{"compound": "Ba2ZnO3", "space_group": "P-3m1", "method": "rigid-ion Morse (force field)", "remark": "doubtful: it relaxed to a cell whose proportions differ from the given one's by over 8%; without LO-TO splitting", "highest phonon wavenumber at q = 0 (without LO–TO splitting) [cm^-1]": 521}
{"compound": "rhombohedral BaTiO3", "space_group": "R3m", "measured": "highest zone-centre phonon 522 cm⁻¹ (single crystal, Raman scattering)", "method": "r2SCAN+D3(BJ)-ATM", "remark": "without LO-TO splitting", "highest phonon wavenumber at q = 0 (without LO–TO splitting) [cm^-1]": 536}